Computed values

formula & symmetry & system & functional & remark & result & observed \\
\hline
InAl2P3 & Cc & electrons & r2SCAN with spin–orbit coupling & - & maximum power factor per unit relaxation time (PF/τ) at 300 K 8.7 ×10¹⁰ W/(m K² s); maximum power factor per unit relaxation time (PF/τ) at 600 K 26 ×10¹⁰ W/(m K² s); maximum power factor per unit relaxation time (PF/τ) at 900 K 47 ×10¹⁰ W/(m K² s) & - \\
GdV2O4 & C2 & - & r2SCAN+U & - & calculated minimum vertical gap between the valence and conduction bands 0.82 eV & - \\
cadmium cyanamide & R-3m, rhombohedral & -0.75% uniaxial deformation along [1-100] & GGA-PBEsol & - & V/N 13.1 Å³ per atom & unstrained CdCN2 (R-3m): volume = 13.10 Å³/atom (diffraction) \\
Pt$_{3}$Rh$_{4}$Mo & I4/mmm, tetragonal & - & r²SCAN & - & elastic shear modulus 132 GPa; Young's modulus E 343 GPa; ν 0.29; ρ$_{calc}$ 15.7 g/cc; inverse volume compressibility 277 GPa; universal anisotropic index 0.21 & - \\
AuLa$_{2}$C$_{2}$ & C2/c, monoclinic & - & r²SCAN & - & density of electronic states at ε$_{F}$ 0.55 per eV per atom & - \\
ScZrP2 & P4/mmm & - & HSE06 & - & electronic density of states near the Fermi level (within about 0.2 eV) 0.275 states/eV per atom; average electron speed at the Fermi level 8.610 10⁵ m/s; G$_{H}$ 83.67 GPa; VRH Young's modulus 206.0 GPa; C$_{11}$ 227.9 GPa; C$_{12}$ 113.1 GPa & - \\
Ta$_{2}$O$_{5}$(111) deposited on Ho$_{2}$O$_{2}$Se(0001) & - & - & r2SCAN+rVV10 & - & work of separation W$_{sep}$ 1.90 J/m^2; shortest interatomic distance across the interface 2.01 Å; interface dipole 0.74 eV & - \\
BiYO$_{4}$ & P2/c, monoclinic & - & r²SCAN & - & elastic tensor component C$_{46}$ -7.0 GPa & - \\
FePt3 & I4/mmm & neutral Fe-on-Pt antisite (site 1 of 2), 32-atom cell & BEEF-vdW & - & electronic density of states near the Fermi level (within about 0.4 eV) 0.977 states/eV per atom; electron spin polarization in an energy window around E$_{F}$ -24.21 %; total spin moment per cell 34.97 μB; largest local spin magnetic moment μ$_{spin}$ 3.190 μB & - \\
MgSe$_{1-x}$Te$_{x}$ (x = 0.0625)–Hg$_{0.125}$Cd$_{0.875}$S$_{0.4375}$Se$_{0.5625}$ heterointerface on InP(001) & - & - & HSE06 with spin–orbit coupling & - & conduction band step from MgSe$_{0.9375}$Te$_{0.0625}$ to Hg$_{0.125}$Cd$_{0.875}$S$_{0.4375}$Se$_{0.5625}$ -1.428 eV; valence band step from Hg$_{0.125}$Cd$_{0.875}$S$_{0.4375}$Se$_{0.5625}$ to MgSe$_{0.9375}$Te$_{0.0625}$ -0.405 eV; calculated band gap E$_{g}$ of MgSe$_{0.9375}$Te$_{0.0625}$ 3.183 eV; calculated band gap E$_{g}$ of Hg$_{0.125}$Cd$_{0.875}$S$_{0.4375}$Se$_{0.5625}$ 1.350 eV & - \\
CuEu$_{2}$Ge$_{4}$O$_{12}$ & P-1, triclinic & - & r2SCAN+U & - & V/N 13.6 Å³ per atom & - \\
a-HfO$_{2}$ covered by Al$_{3}$Sc & - & - & r²SCAN & a learned potential made the glass; this method failed a lab check: effective work function on HfO₂ & effective work function 3.45 eV & - \\
WPt3 & Pmmn & (100) surface, 9.1 Å film & r2SCAN+SOC & - & electronic density of states near the Fermi level (within about 0.2 eV) 0.708 states/eV per atom & - \\
monoclinic zirconia & P2$_{1}$/c, monoclinic & Co substitutional on Zr, Δμ at the growth limit of lowest defect ΔH$_{f}$ & r2SCAN with HSE06 band edges & - & formation energy in the -3 charge state with the Fermi level at the valence band maximum 11.62 eV & - \\
RbCsH$_{2}$Te$_{2}$ & P2$_{1}$/m, monoclinic & superlattice with a 2 + 2 repeat & r²SCAN & - & V/N 37.8 Å³ per atom & - \\
defect chalcopyrite mercury indium selenide & - & - & HSE06+D3 & - & calculated minimum vertical gap between the valence and conduction bands 1.47 eV & band gap = 1.45 eV \\